Compound  Symmetry  Case  Theory  Remark  Result  expt.
BiCoLa3  I4/mcm, no. 140  -  r2SCAN+rVV10  -  real part of the dielectric function at 633 nm 6.3; absorptive part ε2 of the complex permittivity for 633 nm light 13  -
ZrPN3  C2/c, no. 15  hole-type charge carriers  r2SCAN+SOC  -  maximum PF/τ at 300 K 6.7 ×10¹⁰ W/(m K² s); maximum PF/τ at 600 K 17 ×10¹⁰ W/(m K² s); maximum PF/τ at 900 K 27 ×10¹⁰ W/(m K² s)  -
Ca4(CN2)N2  Pnma  Na on Ca's site, site 4c at 0.38 0.25 0.88  r2SCAN with HSE06 band edges  further charges may be stable  zero-phonon line (ZPL) for electron capture at q = 0 1.96 eV; reorganisation energy λ for electron capture by a centre of charge 0 0.49 eV; mean phonon energy ħω for electron capture at q = 0 54 meV; S (Huang–Rhys, lower bound) for e⁻ capture at q = 0 9.0; classical activation energy for non-radiative electron capture by a centre of charge 0 1.11 eV; PL peak position for radiative electron capture by the 0 charge state 1.47 eV  -
Mo2WSe6  P3m1, no. 156  -  HSE06  -  theoretical band-gap energy 1.49 eV  -
CTGS (calcium tantalum gallium silicate)  -  -  vdW-DF-cx  -  unit-cell parameter a 8.096 Å; lattice constant c 4.988 Å  a = 8.107, c = 4.982 Å (single crystal, single-crystal X-ray diffraction)
PtNi2  Immm, no. 71  -  r²SCAN  metallic, and in good metals electrons carry most of the heat  Pugh's ratio B/G 2.48; speed of sound (longitudinal) 5.00 km s⁻¹; transverse sound velocity 2.56 km s⁻¹; mean sound velocity vm 2.87 km s⁻¹; Debye temperature θD 370 K; κL,min 1.1 W m-1 K-1  -
Bi3PbO7  C222_1, no. 20  -  r²SCAN  -  occupation n_6p per Bi atom 1.3; centre of gravity of the occupied Bi 6p states with respect to the top of the valence band -4.02 eV; occupation n_2p per O atom 4.9; centre of gravity of the occupied O 2p states with respect to the top of the valence band -2.81 eV  -
RuFeLaP2  I-4m2, no. 119  -  r²SCAN  -  average Bader volume of La 21.4 Å^3; average Bader volume of Fe 11.4 Å^3; average Bader volume of Ru 16.1 Å^3; average Bader volume of P 18.0 Å^3  -
CuMgAs  P4/nmm, no. 129  electrons as charge carriers  r2SCAN+SOC  The undoped crystal's own electrons and holes change the coefficient by 10 μV/K or more up to 10¹⁹ per cm³ at 300 K, up to 10²⁰ at 600 K and up to 10²⁰ at 900 K, and the second set's often at heavier doping and lower temperature too. Those values, of which some even have their sign reversed, hang on the gap, and on giving electrons and holes the same relaxation time. r2SCAN usually makes a gap too narrow. HSE06 gives these bands a gap of 0.16 eV  absolute Seebeck coefficient S(T = 900 K) at doping level N = 1e+18 cm⁻³ 48 μV/K; absolute Seebeck coefficient S(T = 900 K) at doping level N = 1e+19 cm⁻³ 30 μV/K; absolute Seebeck coefficient S(T = 900 K) at doping level N = 1e+20 cm⁻³ -114 μV/K; absolute Seebeck coefficient S(T = 900 K) at doping level N = 1e+21 cm⁻³ -104 μV/K  -
Bi2AuPd  P-3m1, no. 164  -  PBEsol+SOC  -  superconducting gap Δ 0.068 meV; London penetration depth λL 44 nm; ξ 1700 nm; phonon-enhanced Sommerfeld coefficient 5.6 mJ/(K² mol of formula units); Fermi-level density of states g(EF) summed over spin 0.40 per eV per atom; free-carrier plasma frequency 5.4 eV  -
In2Sn2Se5  C2/m  -  r2SCAN+rVV10  -  bulk elastic modulus 26 GPa  -
Pt3Ni5  Immm, no. 71  -  r²SCAN  -  density ρ 14.60 g cm⁻³; formation energy with respect to competing phases 6 meV/atom; E_coh 5.12 eV per atom; density of states at the Fermi energy 1.00 per eV per atom  -
Y2NiGa3  Pmm2  -  r²SCAN  -  average Bader volume of Y 15.8 Å^3; average Bader volume of Ni 19.2 Å^3; average Bader volume of Ga 22.0 Å^3  -
CoNiCa2Si4O12  C2, no. 5  -  r2SCAN+U  -  formation energy per atom -2.88 eV per atom  -
SrPbGe2O6  Fm-3m  -  r²SCAN  -  Poisson's ratio νH in the Hill approximation 0.229; longitudinal wave velocity of the polycrystalline aggregate 6.765 km s⁻¹; isotropic aggregate VS 4.011 km s⁻¹; θD from elastic constants 590.8 K  -
PtCaTeO6  P312, no. 149  -  r²SCAN  -  shear modulus 56 GPa; Young's modulus (Y) 144 GPa  -
polar orthorhombic zirconium(IV) oxide  -  Fe substitutional on Zr  r2SCAN with HSE06 band edges  -  emission linewidth at 300 K for hole capture by the -2 charge state 0.61 eV  -
MoTaAsP  Imm2, no. 44  +0.75% strain applied along the [100] axis  r²SCAN  -  distance from Ta to its farthest first-shell neighbor 2.622 Å; ⟨ε⊥⟩ -0.215 %  -
HfGe(BO3)2  R-3  -  r²SCAN  -  formation energy per atom -2.56 eV per atom  -
Sr2AuN  R-3m  -  r²SCAN  -  electron mass m* in the basal (ab) plane 0.21 m0; me*[001] 0.50 m0  -
NiPdCu2  P4/mmm  -  r²SCAN  -  zz component of the Ni electric-field-gradient tensor in its principal axis system -7.11 ×10²¹ V/m²; quadrupole asymmetry parameter for nickel 0.02; abs(CQ) for Ni 27.8 MHz; frequency of the uppermost Ni NQR line 13.9 MHz; zz component of the Pd electric-field-gradient tensor in its principal axis system -3.05 ×10²¹ V/m²; quadrupole asymmetry parameter for palladium 0.20  -
Mo2InCuO8  C2/c, no. 15  evaluated at temperature T = 300 K  r²SCAN  -  cutoff frequency for 50% of the phonon heat transport 60 cm⁻¹; cutoff frequency for 90% of the phonon heat transport 227 cm⁻¹  -
carbon bisulfide  P4_2/mnm, no. 136  2 GPa  HSE06+D3  -  volumetric change -24.45 %  -
Ga3VMg2  Cmcm, no. 63  -  r²SCAN  -  nearest-neighbour spacing d(Ga–Ga) 2.56 Å; V–Ga nearest-neighbor distance 2.59 Å; Mg–Ga nearest-neighbor distance 2.96 Å  -
GaNiBa  P6_3/mmc, no. 194  -  PBEsol  -  softest optical mode frequency at q = 0 (negative if unstable) 41.27 cm⁻¹  -
PuCdRb2Se4  P2/m, no. 10  -  r2SCAN+rVV10  -  energy above the ground-state hull 49 meV/atom; E_coh 3.53 eV per atom; density ρ 5.87 g cm⁻³; energy of formation including the spin-orbit interaction -1.351 eV per atom  -
Mg6YLa5  Cmmm, no. 65  -  r²SCAN  -  occupation n_5d per La atom 2.8; DOS-weighted average of E − EF over occupied La 5d states -1.10 eV; occupation n_4f per La atom 0.1; DOS-weighted average of E − EF over occupied La 4f states -0.61 eV; occupation n_4d per Y atom 2.3; DOS-weighted average of E − EF over occupied Y 4d states -1.01 eV  -
Hf6Sn2As  P-62m  -  r²SCAN  -  theoretical band-gap energy 0.00 eV  -
YCuTeS  P21/c  Tb on Y's site, in the growth that favours it most  r2SCAN with HSE06 band edges  -  energy of formation for net charge 0 with the electron chemical potential at the VBM -0.02 eV  -
CaB2Se4  I4/m, no. 87  -  PBEsol  -  softest optical mode frequency at q = 0 (negative if unstable) -102.3 cm⁻¹; direction-averaged optical dielectric constant 6.706; orientationally averaged refractive index in the long-wavelength limit 2.590; ne − no 0.315  -
BaMn2P2O8  R-3, no. 148  -  r2SCAN+U  -  energy above the ground-state hull 0.0 meV/atom; density ρ 4.41 g cm⁻³  -
V12Al3C8  P63/mcm  -  r2SCAN+DMFT at 600 K with a fixed double counting  -  smaller of the magnetic-ion shares of the valence and conduction band edge states in DMFT, taken as 0 when no gap exists or a wide band sets it 0.00 %  -